With harmonic phonons (r²SCAN+U, with PBE+U's Born charges), we obtain for Ba1 Co2 O3 (space group Imm2, No. 44) a lowest optical phonon at Γ (negative if imaginary) by r2SCAN+U of 93 cm⁻¹, a highest phonon at Γ without the LO shift by r2SCAN+U of 538 cm⁻¹, a lowest phonon among the waves that double the cell (negative if imaginary) by r2SCAN+U of 62 cm⁻¹, a most imaginary phonon (negative, or 0 if there is none) by r2SCAN+U of 0 cm⁻¹, a top of the phonon spectrum by r2SCAN+U of 599 cm⁻¹ and a mean phonon frequency by r2SCAN+U of 265 cm⁻¹.

With DFT (PBEsol), we obtain for zinc-blende cadmium sulphide (biaxially strained by +2.25% in the (110) plane) a longitudinal speed of sound in a polycrystal of 4.086 km/s, a transverse speed of sound in a polycrystal of 1.965 km/s and an elastic Debye temperature of 224.3 K. Measurements on unstrained CdS (P63mc) find a longitudinal speed of sound of 4.5 km/s (single crystal, 300 K, piezoelectrically active mode) and a Debye temperature of 219 K. Measurements on unstrained CdS (hexagonal, point group 6mm, P63mc) find a transverse speed of sound of 1800 m/s, or 1.8 km/s (single crystal, shear mode).

Calculations on CsK4Bi2I (space group P4/mmm) with DFT (PBE) yield a density of 3.31 g/cm³, an energy above competing phases of 120 meV/atom, a cohesive energy of 1.88 eV/atom and a states at Fermi level of 0.40 per eV per atom.

Calculations on Al1 As3 Na2 Zn2 (space group P6$_3$mc, No. 186) with DFT (PBE) yield a volume of 22.3 Å³/atom.

Calculations on FeAlO2 (space group R-3m) (u: 4.4, double counting: following, kelvin: 600) with PBEsol+DMFT at 600 K with U = 4.4 eV, paramagnetic yield a paramagnet's gap by DMFT of 0.0 eV, a paramagnet's largest lasting local moment along one axis by DMFT of 3.0 μB and a largest instantaneous local moment along one axis by DMFT of 3.10 μB.

Calculations on Al3 Pt2 (space group P$\bar{3}$m1, No. 164) with DFT (r2SCAN) yield an energy of formation of -1.09 eV/atom. Measurements on it find a formation enthalpy of -0.9846 eV/atom (quoted from the de Boer and Pretorius compilations).

Calculations on Al1 In1 P2 (space group P3m1, No. 156) with DFT (PBEsol) yield a lowest optical phonon at the zone centre (negative if imaginary) of 72.22 cm⁻¹, a mean lattice thermal conductivity at 300 K of 36.90 W/(m K), a lattice thermal conductivity across the c axis at 300 K of 41.82 W/(m K), a lattice thermal conductivity along the c axis at 300 K of 27.06 W/(m K) and a mean lattice thermal conductivity at 300 K with a single isotope of each element of 37.02 W/(m K).

With isotropic Eliashberg theory in PBEsol, we obtain for Li1 Nb2 Se4 (space group P$\bar{3}$m1, No. 164) a superconducting temperature by isotropic Eliashberg theory of 2.4 K.

With r²SCAN+rVV10, we obtain for anti-CdCl2-type caesium oxide a density of 4.89 g/cm³ and a cohesive energy of 2.66 eV/atom. Experiment gives it a density of 4.69 g/cm³ (CdCl2 type, pycnometric) and a cohesive energy of 2.5 eV per atom.

With DFT (r2SCAN), we obtain for Sr3CoFeO7 (space group I4mm) a density of 5.62 g/cm³, an energy above competing phases of 31 meV/atom, a cohesive energy of 5.18 eV/atom and a states at Fermi level of 0.28 per eV per atom.

With DFT (r2SCAN), we obtain for Ge1 Ra1 (space group Cmcm, No. 63) a density of 6.92 g/cm³, an energy above competing phases of -14 meV/atom, a cohesive energy of 3.22 eV/atom and a states at Fermi level of 0.25 per eV per atom.

With DFT (PBEsol), we obtain for TaWMo (space group P3m1) a density of states within about 0.2 eV of the Fermi level of 0.460 states/eV per atom, a mean Fermi velocity of 7.532 10⁵ m/s, a Drude plasma energy (mean over directions) of 7.288 eV, a Drude plasma energy (in the basal plane) of 7.147 eV, a Drude plasma energy (along c) of 7.562 eV and a resistivity times mean free path, ρλ (mean over directions) of 8.368 10⁻¹⁶ Ω m².

Calculations on WBrCl2 (space group C2/m) with r²SCAN+U+rVV10 yield an energy of formation of -0.94 eV/atom.

With PBE+D3(BJ), we obtain for S2 Se2 Sn1 Zr1 (space group Pm, No. 6) (biaxially strained by +1.2% in the (100) plane) a longest distance from Se to its first shell of neighbours of 2.795 Å.

Calculations on F6 Li2 Na1 (space group C2/m, No. 12) with r²SCAN+rVV10 yield a density of 2.53 g/cm³, an energy above competing phases of 39 meV/atom and a cohesive energy of 3.15 eV/atom.

With DFT (r2SCAN), we obtain for barium metaniobate (BaNb$_2$O$_6$) (space group P4, No. 75) a calculated band gap of 2.96 eV. As measured, BaNb2O6 (C2221) has a band gap of 3.84 eV (powder, diffuse reflectance).

With GW (G0W0 from PBE), we obtain for boron nitride (BN) (space group F$\bar{4}$3m, No. 216) a calculated band gap of 6.05 eV. As measured, it has a band gap of 6.4 eV (zincblende, 300 K, indirect).

Calculations on Li2BaSnS4 (space group I-42m) with hybrid DFT (HSE06) yield a calculated least direct gap of 3.59 eV. In the lab, it shows a band gap of 3.07 eV (tetragonal).

Calculations on C1 Hf1 N3 Ti3 (space group P4mm, No. 99) with GFN1-xTB (tight binding) yield a lowest optical phonon at the zone centre (negative if imaginary) of 108.3 cm⁻¹.

With PET-OMAD-S (machine-learned potential), we obtain for Ga1 N4 Sc3 (space group Pm, No. 6) (remark: doubtful) a volume of 12.6 Å³/atom.

With DFT (PBE), we obtain for Si2 Y1 Zr1 (space group P2$_1$/m, No. 11) a net moment of 0.00 μB/atom.

Calculations on CdPdCl6 (space group R3) with r²SCAN+rVV10 yield a density of 3.69 g/cm³ and a cohesive energy of 2.63 eV/atom.

With G0W0 with spin-orbit coupling, we obtain for CdZn2TeO6 (space group R3) a calculated band gap of 3.21 eV.

With DFT (PBE), we obtain for Ge2 Ta1 Zr1 (space group R$\bar{3}$m, No. 166) a lowest optical phonon at the zone centre (negative if imaginary) of 122.2 cm⁻¹.